Simulation summary

## AlB2-type TaB2 [P6/mmm]
r2SCAN meta-GGA results
resistivity ρ at 300 K: 11.7 μΩ cm
experiment: resistivity = 33 μΩ cm (298 K)

## A15 V₃Sb [Pm3̄n]
DFT (PBE) results
remark: doubtful
average DOS within approximately ±0.2 eV of the Fermi level: 0.558 states/eV per atom

## fcc lithium
r2SCAN meta-GGA results
atomic volume: 21.1 A^3/atom
experiment: volume = 21.35 Å³/atom (diffraction)

## Lu2O2S [P-3m1]
HSE06 hybrid DFT results
atomic volume: 15.5 A^3/atom

## palladium platinum hafnium sulfide PdPtHfS₆ [P3m1]
optB86b-vdW results
calculated band gap: 0.15 eV

## lithium manganese tin sulfide Li₂MnSnS₄ [Pc]
r2SCAN meta-GGA results
maximum on-site magnetic moment: 4.20 Bohr magnetons
saturation magnetisation μ_0M_s: 0.00 T
energetic preference for ferromagnetism over the lowest-lying alternative ordering: -4 meV per magnetic atom

## silicon monochloride [P3̄m1]
r²SCAN+rVV10 results
atomic volume: 25.1 A^3/atom

## chromium niobium silicide Cr₃Nb₃Si₂ [R32]
MACE-MPA-0 (machine-learned potential) results
B0: 209 GPa

## copper beryllium aluminum selenide CuBe₂AlSe₄ [Pc]
HSE06 hybrid DFT results
calculated smallest valence-to-conduction band separation at the same k-point: 3.23 eV

## lithium rhenium iodide Li₂ReI₆ [R32]
r²SCAN+rVV10 results
maximum on-site magnetic moment: 1.96 Bohr magnetons
saturation magnetisation μ_0M_s: 0.00 T
energetic preference for ferromagnetism over the lowest-lying alternative ordering: -7 meV per magnetic atom

## Ac1 N3 O1 [P4/nmm]
r²SCANh results
atomic volume: 15.5 A^3/atom

## Si: the Si(001) surface with 1 C, 2 Ge and 1 H added, structure 307de5
Our DFT code (PBEsol) results
E_rel (start = 0): -2.32 eV

## GaAs grown in a hydrogen ambient (10^−1 bar, 550 °C, anion share 0.4) with Zn at a doping level of 10^18.2 cm⁻³ and given a post-growth anneal at 475 °C
VASP (PBEsol with hybrid band edges) results
log10 of the hole concentration in cm⁻³: 18.16
log10 of the compensating charge density in e/cm³: 12.55
dopant supersaturation: -0.305 eV

## Rb2Y2W3O13 [C2/c]
r2SCAN meta-GGA results
remark: without LO-TO splitting
highest-frequency Γ mode without LO–TO splitting: 978 cm-1

## hafnium cobalt silicide Hf₆CoSi₃ [Immm]
r2SCAN meta-GGA results
density: 11.31 g/cm^3
E_compound − E_competing phases: 123 meV per atom
atomization energy per atom: 6.32 eV per atom
density of states at the Fermi level: 0.76 per eV per atom

## B2 ScAg [Pm3̄m]
DFT (PBE) results
atomic volume: 20.3 A^3/atom
experiment: volume = 19.86 Å³/atom (diffraction)

## tetragonal palladium oxide [P4₂/mmc], under 15 GPa pressure
PET-OMAD-S (machine-learned potential) results
elastic stiffness coefficient c44: 22.22 GPa
isotropic Poisson ratio (VRH): 0.440
longitudinal sound velocity vl (polycrystalline): 5.512 km/s
shear sound speed (polycrystalline): 1.799 km/s
Debye temperature (elastic): 271.4 K

## potassium lithium selenide KLiSe [P4/nmm]
GW (G0W0@PBEsol) results
calculated lowest direct bandgap: 4.226 eV

## potassium antimonide [P6₃/m]
DFT (PBE) results
density: 1.88 g/cm^3
atomization energy per atom: 1.71 eV per atom
density of states at the Fermi level: 0.08 per eV per atom
experiment: K3Sb (hexagonal, P63/mmc): density = 2.36 g/cm³ (X-ray density)

## cesium mercury oxide Cs₂HgO₂ [I4/mmm]
DFT (PBEsol) results
wavenumber of the lowest-lying optical phonon at the Brillouin zone centre (negative if imaginary): 47.34 cm-1
average lattice thermal conductivity at 300 K: 1.111 W m-1 K-1
lattice contribution to the thermal conductivity normal to the c axis at 300 K: 0.882 W m-1 K-1
average lattice thermal conductivity of the isotopically pure crystal at 300 K: 1.112 W m-1 K-1

## yttrium indium nitride YInN₂ [P3m1]
DFT (PBEsol) results
low-frequency dielectric constant: 41.8

## potassium osmium iodide K₂OsI₆ [P2₁/c]
r²SCAN+rVV10 results
magnetization M: 0.00 μ_B/atom

## thorium iridium silicide ThIrSi [P6₃/mmc]
DFT (PBEsol) results
magnetization M: 0.00 μ_B/atom

## C1 N2 O1 Si3 [Pmc2₁]
r2SCAN meta-GGA results
atomic volume: 10.8 A^3/atom

## cobalt nickel germanide CoNiGe₂ [P4/mmm], using the CoNiSi₂ cell parameters
r2SCAN meta-GGA results
bulk resistivity × MFP, basal plane: 7.493 10⁻¹⁶ Ω m²
ρ0λ along c: 9.523 10⁻¹⁶ Ω m²

## scandium gold germanide ScAuGe [P6₃mc], biaxially strained by -1.5% in the (0001) plane
AM05 results
calculated band gap: 0.00 eV

## zincblende indium phosphide [F4̄3m], biaxially strained by +1% in the (110) plane
vdW-DF-cx results
calculated band gap: 0.39 eV
experiment: unstrained InP (sphalerite, F-43m): band gap = 1.35 eV (at Γ)

## Hg2SnSe4 [I-4]
r²SCAN+rVV10 results
calculated Kane energy parameter of the lowest vertical band-to-band transition: 5.20 eV

## H1 O2 Sr1 V1 [P4/mmm], double counting: following, kelvin: 600
PBEsol+DMFT at 600 K with no U on the anions, paramagnetic results
charge gap of the paramagnetic DMFT solution: 0.0 eV
mass renormalisation factor within DMFT: 3.3
electronic specific heat coefficient γ per formula unit from dynamical mean-field theory: 16.6 mJ/(mol K²)
maximum persistent local magnetic moment along one axis in the paramagnetic state (DMFT): 1.3 Bohr magnetons
largest single-axis instantaneous local moment from dynamical mean-field theory: 2.09 Bohr magnetons

## B1 Br1 S1 [Cc]
r²SCAN+D4 results
magnetization M: 0.00 μ_B/atom

## cesium orthoborate [P6₃/m]
r²SCAN+rVV10, harmonic results
lowest optical phonon frequency ω_opt(Γ) in r2SCAN (< 0 if imaginary): 40 cm-1
frequency of the top phonon branch at Γ at the r2SCAN level, ignoring LO-TO splitting: 1165 cm-1
lowest wavenumber of the cell-doubling phonons calculated with r2SCAN (negative if imaginary): -16 cm-1
r²SCAN minimum phonon frequency (negative if imaginary, otherwise set to 0): -16 cm-1
maximum phonon frequency (r2SCAN): 1212 cm-1

## yttrium copper silicide Y₃Cu₄Si₄ [Immm]
r2SCAN meta-GGA results
density: 5.71 g/cm^3
E_compound − E_competing phases: 13 meV per atom
atomization energy per atom: 4.91 eV per atom
density of states at the Fermi level: 0.20 per eV per atom